Calculated properties

polar orthorhombic HfO₂ (space group Pca2₁), Ta interstitial migration, q=+5 / hybrid DFT (HSE06) / migration energy along [0 0 1] 2.66 eV
As2 Bi1 Ga4 P1 (space group I4̄) / HSE12s / atomic volume 24.1 Å^3/atom
calcium copper hafnium selenide Ca₂CuHfSe₅ (space group Cmc2₁) / DFT (r2SCAN) / average QTAIM atomic volume of Ca 14.1 Å^3 / average QTAIM atomic volume of Cu 13.6 Å^3 / average QTAIM atomic volume of Hf 13.2 Å^3 / average QTAIM atomic volume of Se 30.7 Å^3
Mg3Rh2PdIn3 (space group P-62m) / PET-OMat-S (machine-learned potential) / formation energy from the elements -0.42 eV atom⁻¹
IrAg₇ intermetallic (space group Fm3̄m), (001) in-plane biaxial strain of -1.5% / DFT (PBEsol) / softest optical mode frequency at q = 0 (negative if unstable) 75.87 cm-1
ordered Hg₀.₂Cd₀.₈Te (space group R3m) / HSE06+D3 / calculated min. direct gap 1.13 eV / calculated band-gap energy (incl. SOC) 0.82 eV / crystal density 6.38 g cm⁻³ / formation energy with respect to competing phases 2 meV per atom; vs measured: Hg0.2Cd0.8Te (alloy, F-43m): band gap 1.05 eV (300 K, optical transmission)
V5B2P (space group I4/mcm), neutral H interstitial, 32-atom cell, from the pure elements / DFT (LDA) (remark: doubtful: it includes the strain energy of another functional's geometry) / E_form -0.82 eV
rubidium sodium titanium fluoride Rb₂NaTiF₆ (space group Immm) / r2SCAN+U / energy above the convex hull 0.0 meV per atom / crystal density 3.84 g cm⁻³
C1 Cl2 F2 (space group Fdd2) / r2SCAN+rVV10 / formation energy from the elements -1.15 eV atom⁻¹
yttrium platinum zinc silicide Y₃PtZn₃Si₂ (space group P6̄2m) / DFT (r2SCAN) / reflectance at 450 nm 47 % / reflectance at 550 nm 47 % / reflectance at 633 nm 49 % / reflectance at 650 nm 48 %
Sr2Pd5Pt5 (space group Pmmm) / DFT (r2SCAN) / G 66.0 GPa / Young modulus 173 GPa / negative ratio of transverse to axial strain 0.31 / crystal density 12.6 g cm⁻³ / bulk modulus B 149 GPa / universal anisotropy index A^U 0.07
O9 P3 Pd1 (space group Cc) / hybrid DFT (HSE06) / calculated band gap E_g 2.42 eV
wolframite-type GaTaO₄, (011) slab, O termination above Ga / DFT (r2SCAN) / calculated surface bandgap E_g 4.09 eV
Dy1 N2 P1 (space group Pmmn) / DFT (r2SCAN) / average Bader charge of Dy 2.09 e / average Bader charge of P 1.89 e / average Bader charge of N -1.99 e
Mg6 S1 Se5 (space group C2/m), V(Mg), Wyckoff 8j, x = 0.24, y = 0.34, z = 0.75 / r2SCAN with HSE06 band edges / (−/2+) defect level above the top of the valence band 0.46 eV / (−/2+) defect level below the bottom of the conduction band 2.31 eV / (2−/−) defect level above the top of the valence band 0.65 eV / (2−/−) defect level below the bottom of the conduction band 2.12 eV
barium indium molybdenum oxide Ba₂InMoO₆ (space group R3̄m) / r2SCAN+U / calculated band gap E_g 1.08 eV
BaIn₃Sn₂ intermetallic (space group C2/m) / r2SCAN+rVV10 / formation energy from the elements -0.39 eV atom⁻¹
indium zirconium iodide InZrI₆ (space group C2) / r2SCAN+rVV10 / formation energy from the elements -0.86 eV atom⁻¹
Mg1 Pb2 S1 Se2 (space group Imm2), +1.5% uniaxial strain parallel to [100] / TM / energy relative to the unstrained structure 1.163 meV per atom / applied uniaxial stress (σ > 0 for tension) 1.011 GPa
As1 C1 Cu1 Na2 O7 (space group P2₁/m) / DFT (r2SCAN) / energy above the convex hull 5 meV per atom / cohesive energy E_c 4.51 eV atom⁻¹ / crystal density 3.35 g cm⁻³
La₄Ga intermetallic (space group P4̄2₁c) / DFT (r2SCAN) / formation energy from the elements -0.24 eV atom⁻¹
Ba3 Bi2 O16 P4 (space group C2/c) / DFT (r2SCAN) / √⟨u²⟩ per Cartesian component for Ba at 298 K 0.099 Å / √⟨u²⟩ per Cartesian component for Bi at 298 K 0.099 Å / √⟨u²⟩ per Cartesian component for P at 298 K 0.089 Å / √⟨u²⟩ per Cartesian component for O at 298 K 0.120 Å
B4 Fe1 O7 (space group P2₁/m), V(O)×, 4f position, fractional coordinates 0.19, 0.52, 0.45, O-rich chemical potential / r2SCAN+U / net magnetic moment change Δμ 0.0 μ_B
H2 Na1 P1 (space group Imm2) / hybrid DFT (HSE06) / crystal density 1.480 g cm⁻³ / average nearest-neighbour interatomic distance 1.736 Å / a-axis length 4.008 Å / unit-cell parameter b 4.834 Å / c-axis length 6.482 Å / mean bond length between the Na site and its 12 nearest neighbours 2.942 Å
AlP0.0625Sb0.9375/CdS0.4375Se0.5625 on GaSb(110) / HSE06+SOC (remark: this method failed a lab check: barrier for electrons) / conduction band lineup (CdS₀.₄₃₇₅Se₀.₅₆₂₅ measured from AlP₀.₀₆₂₅Sb₀.₉₃₇₅) -1.275 eV
Cu1 O6 Se1 Zn2 (space group C2/c) / DFT (r2SCAN) / net magnetization 0.00 μB per atom
lanthanum chromium manganese carbide LaCrMnC₂ (space group I4̄m2) / DFT (r2SCAN) / imaginary part of the dielectric constant due to interband transitions at 3 eV 10 / imaginary part of the dielectric constant due to interband transitions at 5 eV 9.9
TiTa₃ intermetallic (space group C2/m) / DFT (r2SCAN) / DOS within ~0.4 eV of E_F 1.465 states/eV per atom / maximum phonon frequency at Γ (simulation cell) 225.7 cm-1
MgIrZnSi (space group P63mc) / DFT (r2SCAN) / average QTAIM atomic volume of Mg 5.5 Å^3 / average QTAIM atomic volume of Ir 27.7 Å^3 / average QTAIM atomic volume of Zn 15.2 Å^3 / average QTAIM atomic volume of Si 13.5 Å^3
EuCu₄Ga intermetallic (space group Cmmm) / DFT (r2SCAN) / modulus of the gallium nuclear quadrupole coupling e²Qq/h 6.94 MHz / highest pure quadrupole resonance frequency of gallium 3.80 MHz
ordered Hf₁.₅Ti₀.₅N (space group Amm2) / HSEsol / DOS within ~0.2 eV of E_F 0.312 states/eV per atom
B3 Ba3 O9 Rh1 (space group R3̄) / DFT (r2SCAN) / shortest B–O distance 1.37 Å / shortest Rh–O distance 2.06 Å / shortest Ba–O distance 2.69 Å